With r²SCAN, we obtain for half-Heusler YPtSb an electron density of states mass of 0.064 m_e, an effective density of conduction states at 300 K of 4.1e+17 per cm³, a distance to the next conduction band of 1.09 eV, a hole mass of 0.24 m_e, a hole density of states mass of 0.78 m_e and an effective density of valence states at 300 K of 1.7e+19 per cm³.
Calculations on LiUNbO6 (space group P21/c) with r²SCAN yield an electron mass (along c) of 1.1 m_e and an electron mass (along b) of 1.3 m_e.
Calculations on an IrO2(110) contact to 1L MoSe2 with r2SCAN+rVV10 with HSE06 band edges (remark: this method failed a lab check: a barrier's change between two contacts, against spectra) yield an electron barrier of 1.47 eV and a hole barrier of 0.331 eV.
With r²SCAN, we obtain for Ta4Nb3 (space group I4/mmm) a volume of 18.0 Å³/atom.
With HSE06, we obtain for WO3 (space group P21/c) (+2.4% shear strain between [001] and [010]) a lowest optical phonon at the zone centre (negative if imaginary) of 31.54 cm⁻¹.
Calculations on AgMgNiF6 (space group C2/c) with r2SCAN+U yield an elastic constant (C11) of 145 GPa, an elastic constant (C12) of 73.2 GPa, an elastic constant (C13) of 66.5 GPa, an elastic constant (C22) of 124 GPa, an elastic constant (C23) of 61.5 GPa and an elastic constant (C33) of 88.4 GPa.
With r2SCAN+SOC, we obtain for BiO2 (space group C2/c) a undoped conductivity over relaxation time (best conducting, 900 K) of 0.0011 ×10¹⁸ per Ω m s, a undoped conductivity over relaxation time (second, 900 K) of 0.00070 ×10¹⁸ per Ω m s and a undoped conductivity over relaxation time (third, 900 K) of 0.00042 ×10¹⁸ per Ω m s.
With r²SCAN, we obtain for La3AgAl3Sn2 (space group P-62m) an interband ε2 (0.5 eV) of 27, an interband ε2 (0.75 eV) of 23, an interband ε2 (1 eV) of 38, an interband ε2 (1.25 eV) of 37, an interband ε2 (1.5 eV) of 29 and an interband ε2 (2 eV) of 27.
With r2SCAN+rVV10, we obtain for C16H14N4OS (space group P-1) an energy above hull of 264 meV/atom, a cohesive energy of 5.04 eV/atom and a density of 1.46 g/cm³.
With mBEEF, we obtain for SrPbN2 (space group I-42d) a mean electron effective mass of 0.29 m_e.
Calculations on Nb5Te2 (space group I4/mmm) (+2% biaxial strain in the (001) plane) with r2SCAN+D3(BJ) (remark: doubtful) yield an energy relative to the unstrained cell of 12.18 meV/atom.
As measured, Si (Cmcm) has a smallest direct gap of 1.39 eV (powder, optical absorption edge). With r²SCAN, we obtain for open-framework Si (Si24) a calculated least direct gap of 0.78 eV.
In the lab, FePd3 (Pm-3m) shows a band gap of 0 eV (a metal, no gap). Calculations on L12 FePd3 (spins alternating (110) planes) with LDA yield a calculated band gap of 0.00 eV.
With r2SCAN+rVV10, we obtain for ordered Sn0.125Ge0.875Te (space group R3m) a bulk over shear modulus of 1.34, a longitudinal sound speed of 3.41 km/s, a transverse sound speed of 2.09 km/s, a mean sound speed of 2.31 km/s, a Debye temperature of 226 K and a minimum lattice thermal conductivity of 0.46 W/(m K).
In experiments on BiInS3 (Pnma), the band gap is 1.3 eV (film, 500 nm, optical absorption). With HSE06, we obtain for BiInS3 (space group Pnma) a calculated band gap of 2.17 eV.
With r²SCAN, we obtain for Nb2Ni2Rh (space group P4/mbm) a reflectance (450 nm) of 59 %, a reflectance (550 nm) of 53 %, a reflectance (633 nm) of 51 % and a reflectance (650 nm) of 51 %.
With r²SCAN, we obtain for Li2AcAlO4 (space group I-42m) a mean Bader charge (Li) of 0.89 e, a mean Bader charge (Al) of 2.54 e, a mean Bader charge (Ac) of 2.25 e and a mean Bader charge (O) of -1.64 e.
Calculations on the point defect La_{i} in tetragonal LaOF (in the growth that favours it most) with r2SCAN with HSE06 band edges (remark: further charges may be stable) yield a formation energy with Fermi level in mid gap of 1.86 eV.
Calculations on holes in BaAsS2 (space group P21/c) with r2SCAN+SOC yield a Seebeck coefficient at 300 K (doping 1e+18 per cm³) of 656 μV/K, a Seebeck coefficient at 300 K (doping 1e+19 per cm³) of 458 μV/K, a Seebeck coefficient at 300 K (doping 1e+20 per cm³) of 259 μV/K and a Seebeck coefficient at 300 K (doping 1e+21 per cm³) of 70 μV/K.
Calculations on trirutile LiV2F6 with r2SCAN+U yield a permittivity at 633 nm (ε1) of 1.9 and a permittivity at 633 nm (ε2) of 0.00.
With MEAM (force field), we obtain for Mn2FeCoNi2 (space group P3m1) (+4.5% shear strain between [11-20] and [1-100]) an energy relative to the unstrained cell of 4.594 meV/atom and a shear stress of 2.824 GPa.
With HSE06, we obtain for ZnAlAsS (space group R3m) a calculated band gap of 2.22 eV.
Calculations on HfV6Rh (space group P4/nmm) with r²SCAN yield a volume of 14.5 Å³/atom.
In the lab, PtAl2 (Fm-3m) shows a volume of 17.20 Å³/atom (diffraction). With EAM (force field), we obtain for fluorite-type PtAl2 (space group Fm-3m) a volume of 16.9 Å³/atom.
With r²SCAN, we obtain for Sr2Pd4ZnAs3 (space group P-4m2) a formation energy of -0.81 eV/atom.
With r²SCAN, we obtain for Y5Rh19P12 (space group P-62m) a resistivity times mean free path along worst axis of 89.5 ×10⁻¹⁶ Ω m².
Calculations on the inner-shell 2p electrons of Cu atoms in Ti2Cu (space group I4/mmm) (reference: copper, in space group 225) with r²SCAN yield a binding energy from the Fermi level of 933.17 eV, a binding energy shift of 0.47 eV, an initial state part of the shift of 0.78 eV and a screening part of the shift of -0.31 eV.
Calculations on Bi3SbTe6 (space group P21/m) with r2SCAN+rVV10 yield a net magnetic moment of 0.00 μB/atom.
Calculations on a film of NdHg(111) [Pm-3m] on Nb2O5(100) [C2/c] with r2SCAN+rVV10 yield a shortest distance across of 2.31 Å and an interface dipole of -2.23 eV.
Calculations on CrMn6P4 (space group P-6m2) with r²SCAN yield a resistivity times mean free path along worst axis of 31.5 ×10⁻¹⁶ Ω m² and a spin polarisation of current of 34 %.
Calculations on β-CuCNS (space group R3m) with r²SCAN yield a formation energy of 0.08 eV/atom.
With r2SCAN+rVV10, we obtain for AgSn2GeTe4 (space group P2/m) a bulk modulus of 55 GPa.